At the r2SCAN+rVV10 level, F-43m ZnS(110) grown on I-42d MgSiAs2(100) shows a work of separation of 0.57 J/m², a shortest distance across of 2.28 Å and an interface dipole of -0.06 eV.
At the r²SCAN level, Pd8SnTe2 [No. 8] shows an electrons per atom (filled shells, Pd 4d) of 9.4, a band centre from the Fermi level (filled shells, Pd 4d) of -2.89 eV, an electrons per atom (filled shells, Sn 5s) of 1.4, a band centre from the Fermi level (filled shells, Sn 5s) of -8.16 eV, an electrons per atom (filled shells, Sn 5p) of 2.5 and a band centre from the Fermi level (filled shells, Sn 5p) of -3.83 eV.
According to r2SCAN+rVV10 with HSE06 band edges, the P42/mnm SnO2(110)/P42/ncm AuBr(001) heterointerface has a valence offset (film less substrate) of -2.65 eV and a conduction offset (film less substrate) of -2.31 eV.
According to HSE, the LaO24Y15(001) surface [No. 5] (outermost layer YO2, subsurface O, 2 Y, YO3 and YO2, from the bulk band edges) has a surface ionization energy of 5.94 eV.
At the r²SCAN level, YbCmS3 [No. 63] shows a volume of 22.9 Å³ per atom.
According to r²SCAN, Ga3V8Mo4S24 [P1] has a volume of 17.7 Å³ per atom.
At the r²SCAN level, BaGeNi [No. 62] shows a superconducting gap of 0.15 meV, a gap spread of 100 %, a London penetration depth of 130 nm, a coherence length of 190 nm, a Sommerfeld coefficient with phonon enhancement of 8.1 mJ/(K² mol of formula units) and a states of both spins at Fermi level of 0.75 per eV per atom.
According to r²SCAN, PdScSn [No. 190] has a shear modulus of 55.3 GPa, a Young's modulus of 143 GPa, a Poisson ratio of 0.29, a density of 7.70 g/cm³, a hydrostatic bulk modulus of 112 GPa and a universal anisotropy index of 0.28.
At the r2SCAN+rVV10 level, Cl5Cs2In2 [No. 74] shows a resistivity times mean free path along worst axis of 460 ×10⁻¹⁶ Ω m².
At the r²SCAN level, ε-Ag2O11V4 [No. 12] shows an electronic permittivity of 6.47, a lowest optical vibration at Γ of 47 cm⁻¹ and a highest vibration at Γ, with the longitudinal shift of 1016 cm⁻¹.
According to r²SCAN, substitutional Sn on the Cr site (SnCr) (site 1 of 2) in CaCr2HfO6 [No. 146] (1 out of 8) has a calculated widest gap near the Fermi level of 2.099 eV and a calculated gap between filled and empty levels of 0.000 eV.
According to r2SCAN+U, MgNi2O6W [No. 146] has a volume of 10.4 Å³ per atom.
At the r²SCAN level, AlFeNi2 [No. 139] shows a resistivity times mean free path along worst axis of 8.34 ×10⁻¹⁶ Ω m² and a spin polarisation of current of 82 %.
According to r²SCAN, Cl4CuGa [No. 33] has a bulk over shear modulus of 1.45, a longitudinal sound speed of 2.44 km/s, a transverse sound speed of 1.46 km/s, a mean sound speed of 1.62 km/s, a Debye temperature of 164 K and a minimum lattice thermal conductivity of 0.35 W/(m K).
According to r²SCAN, In2S3 [No. 70] has a lowest optical phonon at the zone centre (negative if imaginary) of 44.31 cm⁻¹, a mean electronic relative permittivity of 7.175 and a long-wavelength refractive index (mean over directions) of 2.679. Experimentally, In2S3 (β, I41/amd) has an electronic permittivity of 6.5 (300 K, n-type). Experimentally, In2S3 (γ, P-3m1) has a refractive index of 3.06 (300 K, As-doped).
According to r2SCAN+rVV10, ClI5PaRb2 [No. 107] has a net moment of 0.00 μB per atom.
According to r²SCAN, PtZn2Al [P63/mmc] has a lattice constant a of 4.217 Å, a lattice constant c of 8.028 Å, a density of 9.478 g/cm³ and a mean distance to the nearest neighbour of 2.528 Å.
According to r2SCAN+D3, BNaO2 [No. 167] has an energy of formation of -2.46 eV per atom. In experiments on BNaO2 (R-3c), the formation enthalpy is -977 kJ/mol (298 K).
At the r²SCAN level, AlGaPd2Sr2 [No. 72] shows a mean Bader basin volume (Sr) of 22.2 Å³, a mean Bader basin volume (Pd) of 36.0 Å³, a mean Bader basin volume (Ga) of 17.8 Å³ and a mean Bader basin volume (Al) of 10.6 Å³.
According to r²SCAN, Ag2S3SeY2 [No. 8] (remark: signs depend on the cell's orientation) has a piezoelectric strain coefficient (d11) of 1.5 pC/N, a piezoelectric strain coefficient (d12) of -0.5 pC/N, a piezoelectric strain coefficient (d13) of -0.9 pC/N, a piezoelectric strain coefficient (d15) of -1.5 pC/N, a piezoelectric strain coefficient (d24) of 4.5 pC/N and a piezoelectric strain coefficient (d26) of -3.5 pC/N.
At the r²SCAN level, Pd5InSn [P4/mmm] shows a states at the Fermi level of 0.26 per eV per atom.
According to vdW-DF3-opt2, tetragonal AuBr3Cs perovskite [No. 139] has an energy of formation of -0.91 eV per atom.
At the r²SCAN level, Pt3Sn2Sr [No. 191] shows an electrons per atom (filled shells, Pt 5d) of 9.1, a band centre from the Fermi level (filled shells, Pt 5d) of -3.54 eV, an electrons per atom (filled shells, Sn 5s) of 1.4, a band centre from the Fermi level (filled shells, Sn 5s) of -8.45 eV, an electrons per atom (filled shells, Sn 5p) of 2.9 and a band centre from the Fermi level (filled shells, Sn 5p) of -4.15 eV.
According to r2SCAN+rVV10, CeCs2Ho2S6 [No. 12] has an electrons per atom (filled shells, Cs 5p) of 6.0, a band centre from the valence band top (filled shells, Cs 5p) of -7.52 eV, an electrons per atom (filled shells, Ce 5d) of 2.1, an electrons per atom (filled shells, Ce 4f) of 1.0, a band centre from the valence band top (filled shells, Ce 4f) of -0.48 eV and an electrons per atom (filled shells, Ho 5d) of 1.8.
At the r2SCAN+rVV10 level, In2PSb [No. 122] (T = 300 K) shows a cubic forces at classical thermal displacements percent of harmonic of 18, a four phonon percent of heat carrying phonons scattering of 16 and a tunnelling percent of conductivity of 1.
At the r²SCAN level, SrRh2B2 [Fddd] shows a volume of 15.1 Å³ per atom. Experiment gives SrRh2B2 (Fddd) a volume of 15.02 Å³/atom (diffraction).
At the r²SCAN level, Co2Ni8Zn [No. 12] shows a lowest optical phonon at the zone centre (negative if imaginary) of 147.5 cm⁻¹.
According to r²SCAN, La4PdRh [No. 124] has a mean Bader charge (La) of 0.80 e, a mean Bader charge (Rh) of -1.70 e and a mean Bader charge (Pd) of -1.52 e.
According to r²SCAN, the Cu2InTb2(201) surface [No. 127] (outermost layer Cu, subsurface Tb) has a surface energy of 1.13 J/m².
At the r2SCAN+U+rVV10 level, CoMoO6Te [No. 18] shows a hole mass (along b) of 2.9 m_e, a hole mass (along a) of 3.1 m_e and a hole mass (along c) of 24 m_e.
At the r²SCAN level, Al10Fe2Th [No. 63] shows a volume of 15.7 Å³ per atom.
According to r²SCAN, Ta6VPt [Pm-3] has a states at the Fermi level per eV per atom of its element (Ta 5d) of 0.70, a states at the Fermi level per eV per atom of its element (V 3d) of 1.38 and a states at the Fermi level per eV per atom of its element (Pt 5d) of 0.25.